* Zn0.9375Cd0.0625S0.5625Se0.4375/Ge on Ge(110): HSE06 with spin–orbit coupling valence band offset ΔEv (positive if lower in Ge) -1.757 eV, theoretical bandgap of Zn₀.₉₃₇₅Cd₀.₀₆₂₅S₀.₅₆₂₅Se₀.₄₃₇₅ 2.433 eV, theoretical bandgap of Ge 0.716 eV
* SrAl2H2 [P-3m1], (11-20) surface, 11.3 Å film: vdW-DF-C09 electron work function 3.42 eV
* tetragonal AlFeSi [I4mm]: DFT (r2SCAN) logarithmic volume derivative of the magnetic moment 1.85, bulk modulus of elasticity 163 GPa
* rhombohedral CaMoO₁₂P₃Ti [R3c]: r²SCAN+U mean Ca Bader volume 13.3 Å^3, mean Ti Bader volume 7.1 Å^3, mean Mo Bader volume 12.0 Å^3, mean P Bader volume 2.8 Å^3, mean O Bader volume 16.2 Å^3
* triclinic C₉H₆N₆ [P1̄]: r²SCAN+rVV10 elastic modulus c11 16.3 GPa, elastic modulus c12 10.8 GPa, elastic modulus c13 5.6 GPa, elastic modulus c22 24.8 GPa, elastic modulus c23 6.0 GPa, elastic modulus c33 38.0 GPa
* norsethite BaC₂MgO₆ [R3̄c], Mg-on-Ba antisite (Mg(Ba)), defect formation energy minimized over growth conditions: r²SCAN with HSE06 band edges (remark: further charges may be stable) midgap formation energy 1.90 eV
* Cu2HgSiSe2S2 [Fmm2], Eu on Hg's site, in the growth that favours it most: r²SCAN with HSE06 band edges (remark: further charges may be stable) midgap formation energy 0.80 eV
* MoSi2-type Hf2Cu [I4/mmm], (101) surface, ending in half a plane of Cu over Hf: DFT (r2SCAN) mean of the two principal surface stresses (tension positive) 1.7 N/m
* monoclinic CeK₂Te₄Y [P2/m]: r²SCAN+rVV10 EFG tensor eigenvalue Vzz for Y 0.52 ×10²¹ V/m², EFG asymmetry parameter η at the Y site 0.36
* rhombohedral HfO₃Sn [R3̄]: r²SCAN+rVV10 shifted to the HSE06 gap direct absorption edge (α = 1 μm⁻¹) 4.11 eV, theoretical onset energy in excess of the band gap Eg 1.08 eV, direct absorption edge (α = 10 μm⁻¹) 4.21 eV, direct contribution to the absorption coefficient at 589 nm 0.00 per μm, maximum theoretical PV efficiency for a 0.5-micrometer-thick absorber (direct absorption only) 0.0 %
* BaCo2Ga5 [Immm]: DFT (r2SCAN) V/N 18.6 Å³/atom
* monoclinic Cl₂H₃Rb₅ [C2/m]: hybrid DFT (HSE06) theoretical E_gap 4.16 eV
* NiIr3 [P-6m2]: DFT (r2SCAN) mean Ni Bader volume 10.3 Å^3, mean Ir Bader volume 14.6 Å^3
* cubic Ca₄P₂Se [Fd3̄m]: r²SCAN with spin–orbit coupling ni(900 K) 1.3e+16 cm^-3
* Sr8RhPt2 [C2/m]: DFT (r2SCAN) per-atom electron population of the occupied Rh(4d) states 9.2, barycentre of the filled part of the Rh 4d band referenced to the Fermi energy -1.65 eV, per-atom electron population of the occupied Pt(5d) states 9.6, barycentre of the filled part of the Pt 5d band referenced to the Fermi energy -2.79 eV
* amorphous HfO₂-SiO₂ (molar ratio 92:8): r²SCAN+rVV10 (remark: a learned potential made the glass) mass density 8.83 g/cm3
* triclinic B₆Ba₃O₁₆Si₂ [P1̄]: DFT (r2SCAN) V/N 11.5 Å³/atom [expt.: volume 11.49 Å³/atom (298 K, diffraction)]
* SrMnIn4 [Cmcm]: DFT (r2SCAN) mean Sr Bader volume 20.4 Å^3, mean Mn Bader volume 17.7 Å^3, mean In Bader volume 28.9 Å^3
* monoclinic AsAuGe [C2], missing As atom (V(As)), defect formation energy minimized over growth conditions: r²SCAN with HSE06 band edges (remark: further charges may be stable) midgap formation energy 1.74 eV
* amorphous Si₁₅Te₅₀S₃₅ (at.%): r²SCAN+rVV10 (remark: a learned potential made the glass; the alloy has partly unmixed; this method failed its lab check; its conductivities tend to be low) Allen-Feldman thermal conductivity at 300 K 0.138 W m⁻¹ K⁻¹, thermal diffusivity at 300 K 0.118 mm²/s
* ZrCuSiAs-type LaMnAsO [P4/nmm]: DFT (r2SCAN) maximum spin moment within an atomic sphere 3.91 Bohr magnetons [expt.: ordered moment 3.34 μB (tetragonal, powder, for Mn, 2 K, neutron diffraction)]
* Li3Y(BO3)2 [P21/c]: DFT (r2SCAN) electronic dielectric constant 2.79, phonon contribution to the static permittivity 4.77, refractive index n 1.67, Δn 0.065, sub-bandgap reflectance 0.063, electronic polarizability 10.9 Å³ per formula unit
* monoclinic GePdY₂ [P2₁/m]: DFT (r2SCAN) elastic modulus c11 141 GPa, elastic modulus c12 63.9 GPa, elastic modulus c13 49.2 GPa, elastic modulus c22 136 GPa, elastic modulus c23 74.0 GPa, elastic modulus c33 129 GPa
* Cs3W2Cl9 [P63/mmc]: r²SCAN+U+rVV10 energy separation to the next valence band of the same spin 0.00 eV
* Ti₃C₂Cl₂/monolayer PdSe₂ junction: r²SCAN+rVV10 with HSE06 band edges (remark: this method failed a lab check: a barrier's change between two contacts, against spectra) φBn 0.909 eV, φBp 1.34 eV
* hexagonal Ba₅ClO₁₂V₃ [P6₃/m]: DFT (r2SCAN) lattice vibrational free energy at 50 K 59 meV/atom, lattice vibrational free energy at 100 K 56 meV/atom, lattice vibrational free energy at 200 K 41 meV/atom, lattice vibrational free energy at 298 K 18 meV/atom, lattice vibrational free energy at 600 K -91 meV/atom, lattice vibrational free energy at 1000 K -290 meV/atom
* orthorhombic Fe₂Pt₃Rh₃ [Pmmm]: DFT (r2SCAN) bulk modulus B0 249 GPa
* tetragonal B₂FeTa₂ [P4/mbm]: DFT (r2SCAN) EFG tensor eigenvalue Vzz for B -0.21 ×10²¹ V/m², EFG asymmetry parameter η at the B site 0.63, size of the B NMR quadrupolar coupling CQ 0.210 MHz, highest NQR transition frequency for B 0.112 MHz
* monoclinic O₁₂Ru₂Sr₆Ti [C2/m]: DFT (r2SCAN) (remark: may be too low, without LO-TO splitting) maximum phonon wavenumber 819 1/cm
* cubic SrS(100)/monoclinic GeS₂(001): r²SCAN+rVV10 with HSE06 band edges valence band offset ΔEv (positive if lower in GeS₂) 1.80 eV, conduction band offset ΔEc (positive if lower in GeS₂) 1.76 eV
* MgZnS2 [P3m1]: DFT (LDA) V/N 20.7 Å³/atom
* CaZn4Se5 [I-4m2]: DFT (r2SCAN) average electron effective mass 0.16 m_0